Q: What does revTPSS give for SiSn (space group R-3m)?
A: The average volume per atom is 26.8 Å^3/atom.

Q: What does PBEsol give for NiRhH2 (space group C2/m)?
A: The magnetic moment per atom is 0.00 μ_B/atom.

Q: What does PBE+D3(BJ) give for a sheet of SnSSe (space group C2/m) (2 layers)?
A: The cleaving energy is 0.34 J/m2.

Q: What does MACE-MPA-0 (machine-learned potential) give for Co₄Al₃Fe (space group P4/mmm)?
A: The lowest q = 0 optical phonon frequency ν_opt (minus sign if imaginary) is 166.2 cm⁻¹.

Q: What does PET-OMAD-S (machine-learned potential) give for CsRbH₂ (space group P4/mmm)?
A: The S-wave velocity of the polycrystalline material is 1.582 km/s and the Debye temperature derived from elastic moduli is 171.0 K.

Task: estimate the GFN1-xTB (tight binding) result for omega-titanium (-1.5% biaxial strain in the (0001) plane).
Answer: strain-induced change in total energy 6.401 meV per atom and average of the two in-plane principal stresses (tension taken as positive) -5.080 GPa

Task: estimate the r²SCAN result for PdBi (space group P6₃/mmc).
Answer: mass density 11.57 g/cm³, cohesive energy (E_coh) 3.49 eV/atom and density of states at the Fermi level 0.42 per eV per atom
Measurements on PdBi (P63/mmc) find a density of 11.88 g/cm³ (sobolevskite, X-ray density).

Q: What does PBEsol give for NaCl-type calcium sulfide (+1.5% biaxial strain in the (001) plane, other dimensions held)?
A: The calculated bandgap is 2.22 eV.
In the lab, unstrained CaS (Fm-3m) shows a band gap of 4.4 eV (indirect).

Q: What does PBEsol+SOC give for rocksalt barium selenide (-0.5% uniaxial strain along [110]) (remark: doubtful)?
A: The electron effective mass m* is 0.38 m0.

Q: What does PBEsol0 give for PbSnO₃ (lead metastannate) (space group P4mm)?
A: The calculated lowest direct bandgap is 4.636 eV.
Experimentally, PbSnO3 (Fd-3m) has a band gap of 2.8 eV (powder, UV-vis diffuse reflectance).

Task: estimate the PBE0@PBE result for HfSiC₂ (space group P6₃mc).
Answer: calculated bandgap 2.49 eV

Task: estimate the r²SCAN result for U₂B₂N (space group P6̄m2).
Answer: calculated bandgap 0.00 eV

Q: What does PBE give for LuInGaAlO₆ (space group Cm) (-1.2% uniaxial strain along [010])?
A: The reciprocal of the direction-averaged inverse hole effective mass is 2.442 m0, the strain-induced change in total energy is 1.109 meV per atom and the uniaxial tensile stress (negative in compression) is -2.242 GPa.

Q: What does PBEsol give for WSiC₂ (space group P6₃mc)?
A: The C33 is 486.8 GPa, the C44 is 82.99 GPa, the Voigt-Reuss-Hill Poisson ratio ν_VRH is 0.290, the isotropic aggregate V_P is 6.765 km/s, the S-wave velocity of the polycrystalline material is 3.680 km/s and the Debye temperature derived from elastic moduli is 541.0 K.

Q: What does rev-vdW-DF2 give for TlCdBrF₂ (space group P4mm)?
A: The mass density is 5.96 g/cm³ and the ΔE vs. competing phases is 44 meV per atom.

Task: estimate the r²SCAN result for SrMg₂Si₂ (space group P3̄m1).
Answer: lowest q = 0 optical phonon frequency ν_opt (minus sign if imaginary) 118.3 cm⁻¹

Task: estimate the r²SCAN+U result for Rb₂MnI₄ (space group P2₁/m).
Answer: mass density 3.76 g/cm³ and ΔE vs. competing phases -12 meV per atom

Task: estimate the r²SCAN result for RbNiO2 (space group Cmcm).
Answer: average volume per atom 19.3 Å^3/atom

Task: estimate the PBE0@PBE result for cubic lithium antimonide (+1.6% uniaxial strain along [110], other dimensions held).
Answer: calculated bandgap 1.75 eV
In the lab, unstrained Li3Sb (β, Fm-3m) shows a band gap of 1.25 eV.

Q: What does r²SCAN give for Nb₂In₁₅S₃ (space group P6̄m2)?
A: The magnetic moment per atom is 0.00 μ_B/atom.

Task: estimate the r²SCAN result for BaCdPb (space group P6̄m2).
Answer: B_0 31 GPa

Q: What does r²SCAN+rVV10 give for VO₂(ClO₂) (space group Cc)?
A: The mass density is 3.12 g/cm³, the ΔE vs. competing phases is 173 meV per atom and the cohesive energy (E_coh) is 4.28 eV/atom.

Task: estimate the PBE result for TaWNi2B2 (space group P21/m).
Answer: mass density 13.00 g/cm³, ΔE vs. competing phases 16 meV per atom, cohesive energy (E_coh) 6.92 eV/atom and density of states at the Fermi level 0.53 per eV per atom

Task: estimate the HSE06@PBE result for the (101̄0) face of MgZnO₂ (space group R3̄m) (5.3 Å film).
Answer: calculated bandgap 2.67 eV
As measured, MgZnO2 (alloy, P63mc) has a band gap of 4.5 eV (film).

Q: What does PBE give for Al₂HfO₅ (space group Cmcm)?
A: The mass density is 5.70 g/cm³, the ΔE vs. competing phases is 66 meV per atom and the cohesive energy (E_coh) is 6.71 eV/atom.

Task: estimate the rVV10 result for a nanosheet of SnGeBi₄S₈ (space group C2/m) (2 layers).
Answer: cleaving energy 0.35 J/m2

Task: estimate the PBEsol result for TiCuAl2 (space group P3m1).
Answer: lowest q = 0 optical phonon frequency ν_opt (minus sign if imaginary) 76.06 cm⁻¹

Q: What does PBEsol give for GaAuPdSn (space group P3m1) (remark: without LO-TO splitting)?
A: The highest optical phonon frequency at Γ is 179 cm⁻¹.

Task: estimate the PET-OMat-S (machine-learned potential) result for LaBi₂FeO₆ (space group R3).
Answer: average volume per atom 15.4 Å^3/atom

Task: estimate the r²SCAN, averaged at 300 K result for Ba₂Mn₂SbAsF₂ (space group P4mm).
Answer: mean hole effective mass m_h* 0.56 m0

Task: estimate the r²SCAN+rVV10 result for BiCdSe₂I (space group C2/m).
Answer: average volume per atom 29.1 Å^3/atom
In experiments on it, the volume is 29.18 Å³/atom (293 K, diffraction).

Q: What does r²SCAN+rVV10 give for Pd₃Hg₄Pb₃ (space group Im3̄m)?
A: The mass density is 12.91 g/cm³, the ΔE vs. competing phases is 64 meV per atom, the cohesive energy (E_coh) is 2.68 eV/atom and the density of states at the Fermi level is 0.38 per eV per atom.